First-principles data

monoclinic Ge2PtSe5S [No. 8] by DFT-LDA (remark: doubtful: it includes the strain energy of another functional's geometry) → formation energy referenced to the C2/m phases of Ge2PtS6 and Ge2PtSe6 8.073 meV/atom
orthorhombic Sc2Pt3Ge2 [No. 55] by r2SCAN meta-GGA → magnitude of e²qQ/h at the Ge site 25.8 MHz, highest-frequency Ge NQR line 4.13 MHz
triclinic GaMo3O6 [No. 1] by r2SCAN meta-GGA (remark: the magnetic order is undecided) → magnetic moment 0.00 Bohr magnetons per atom
tetragonal Co5Sn7 [No. 107] by derived from a Pourbaix diagram (r²SCAN, with tabulated energies of ions and oxides) → max. ΔG_pbx per Co atom (pH 14, −0.2 to 0.2 V) 2.769 eV
monoclinic CoP4O12 [No. 4] by r²SCAN+U shifted to the HSE06 gap → b-axis refractive index at 589 nm 0.96, real part of the refractive index at 589 nm with the electric field 16° off the a axis 1.76, index of refraction at 589 nm for light polarized 26° from the c-axis 1.80
(010)-oriented monoclinic gallium(III) sulfide surface [No. 9], outermost layer Ga, subsurface GaS3, from the bulk band edges by r2SCAN meta-GGA → surface electron affinity (EA) 3.92 eV
orthorhombic Zr3VN4 [No. 25], constrained to the Zr3TiN4 lattice by HSE06 hybrid DFT → DOS within ~0.2 eV of E_F 0.376 states/eV per atom
hexagonal SrCuAs [No. 194], Va_As defect by r²SCAN with HSE06 band edges (remark: further charges may be stable) → trap level E_t − E_v (0/+1) 0.51 eV, trap depth E_c − E_t (0/+1) 0.03 eV
orthorhombic LaCu4Ga [No. 65] by r2SCAN meta-GGA → 4s-projected electron count per Ga site in the occupied bands 1.3, occupied Ga 4s band center relative to the Fermi level -6.74 eV, 4p-projected electron count per Ga site in the occupied bands 2.7, occupied Ga 4p band center relative to the Fermi level -3.01 eV
cubic NaCu3VS4 [No. 215] by r2SCAN meta-GGA → magnetic moment 0.11 Bohr magnetons per atom
P63mc InN(0001)A on R3m InSe(0001) by r²SCAN+rVV10 → interface separation energy 0.67 J m-2, minimum distance across the interface d_min 1.93 Å
α-Ti3SiC2 (0001) on tetragonal Pr2O2Te (103) by r²SCAN+rVV10 → minimum distance across the interface d_min 2.04 Å, interface dipole 2.41 eV
a-Si95C5 (2.349 g/cm3) by r²SCAN+rVV10 (remark: a learned potential made the glass) → specific heat capacity in the harmonic approximation at 500 K 0.835 kJ/(kg K), specific heat capacity in the harmonic approximation at 600 K 0.857 kJ/(kg K)
monoclinic ferrous chloride [No. 12] by r²SCAN+U+rVV10 → mean atoms-in-molecules (AIM) charge on Fe 1.36 e, mean atoms-in-molecules (AIM) charge on Cl -0.68 e
rhombohedral LaSc2MgPd4 [No. 166] by r2SCAN meta-GGA → imaginary part of the interband dielectric function at 3 eV 8.5, imaginary part of the interband dielectric function at 5 eV 8.3
SrMoSbO6 [P-31c] by r²SCAN+U → Mo–O nearest-neighbor distance 1.98 Å, Sb–O nearest-neighbor distance 1.99 Å, Sr–O nearest-neighbor distance 2.58 Å
monoclinic Ti2VC2 [No. 12] by r2SCAN meta-GGA → magnetic moment 0.00 Bohr magnetons per atom
orthorhombic La2ZrO5 [No. 62] by r2SCAN meta-GGA → 44 component of the elastic stiffness tensor in Voigt notation 76.6 GPa, 55 component of the elastic stiffness tensor in Voigt notation 60.2 GPa, 66 component of the elastic stiffness tensor in Voigt notation 58.8 GPa
tetragonal ordered Mg0.5Hg0.5Te [No. 115], hole carriers by HSE06 + SOC → absolute Seebeck coefficient S(T = 900 K) at doping level N = 1e+18 cm⁻³ 639 uV/K, absolute Seebeck coefficient S(T = 900 K) at doping level N = 1e+19 cm⁻³ 444 uV/K, absolute Seebeck coefficient S(T = 900 K) at doping level N = 1e+20 cm⁻³ 252 uV/K, absolute Seebeck coefficient S(T = 900 K) at doping level N = 1e+21 cm⁻³ 103 uV/K
MgGeN2 [Pca21] by HSE06 hybrid DFT → calculated smallest direct band-gap energy E_g,dir 4.13 eV, calculated E_g (with SOC) 4.13 eV [lab value: MgGeN2 (Pna21): band gap 4.28 eV (film, optical transmittance)]
orthorhombic BaIn2Se4 [No. 70], N_Se defect, Wyckoff site 32h, x = 0.0, y = 0.09, z = 0.25 by r²SCAN+rVV10 with HSE06 band edges → trap level E_t − E_v (-1/0) 0.86 eV, trap depth E_c − E_t (-1/0) 1.81 eV
triclinic Ba(PF6)F [No. 2] by r2SCAN meta-GGA → per-axis rms displacement of Ba atoms from equilibrium at 298 K 0.116 Å, per-axis rms displacement of P atoms from equilibrium at 298 K 0.114 Å, per-axis rms displacement of F atoms from equilibrium at 298 K 0.154 Å
cubic Cs2HgCoCl6 [No. 225] by HSE06 hybrid DFT → largest unsigned sphere-projected magnetic moment among cobalt sites 2.67 μ_B
monoclinic Ca2Mg6Zn [No. 12] by r2SCAN meta-GGA → intensity reflection coefficient at 450 nm 73 %, intensity reflection coefficient at 550 nm 75 %, intensity reflection coefficient at 633 nm 80 %, intensity reflection coefficient at 650 nm 80 %
β-NaFeO2-type zinc germanium nitride by r2SCAN meta-GGA → BTE-calculated LTC along the a axis at 300 K using r2SCAN 61.87 W/m-K, component of the lattice thermal conductivity tensor along b at 300 K (DFT-r2SCAN, BTE) 63.82 W/m-K, c-axis κ_lat at 300 K from first-principles Boltzmann transport (r²SCAN) 66.41 W/m-K, κ-weighted median phonon MFP (r2SCAN, BTE, 300 K) 470.3 nm, r2SCAN-BTE orientationally averaged lattice thermal conductivity at 300 K in the isotopically pure limit 69.13 W/m-K, Γ_4ph/Γ_total of heat-carrying phonons at 300 K (r2SCAN, BTE) 3.7 %
triclinic NiAu2(CN)8·8H2O [No. 2] by r²SCAN+rVV10 → electric field gradient (EFG) V_zz at nickel nuclei 0.73 ×10²¹ V/m², EFG asymmetry parameter η at the Ni site 0.58, magnitude of e²qQ/h at the Ni site 2.86 MHz, highest-frequency Ni NQR line 1.51 MHz
tetragonal ZnInAlSe4 [No. 82] by r²SCAN+rVV10 → distance to the convex hull 1 meV/atom, cohesive energy 3.55 eV per atom, calculated density 4.93 g/cm3
cubic MgAl2O4 (100) on face-centered cubic Rh (100) by r²SCAN+rVV10 (remark: this method missed its lab check) → film's out-of-plane static permittivity 7.97
orthorhombic FeHPO4 [No. 62] by r²SCAN+U → formation energy from the elements -1.94 eV per atom
monoclinic CdZn5SSe5 [No. 6] by r2SCAN meta-GGA → average Cd-site bond length (4 nearest neighbors) 2.592 Å
monoclinic Mn2Pd6Ag [No. 12] by r2SCAN meta-GGA → ħω_p 3.93 eV, Fermi velocity v_F (rms) 4.97 ×10⁵ m/s, electrical resistivity times electron MFP 17.9 ×10⁻¹⁶ Ω m², lowest plasma frequency ω_p 3.42 eV, ħω_p (max) 4.55 eV, ρ × λ (best axis) 14.4 ×10⁻¹⁶ Ω m²
orthorhombic Hf3AuN [No. 63] by r2SCAN meta-GGA → shear elastic modulus 93.2 GPa, Young's modulus E 239 GPa, ν 0.28, calculated density 14.7 g/cm3, bulk modulus 184 GPa, universal anisotropy index A^U 0.06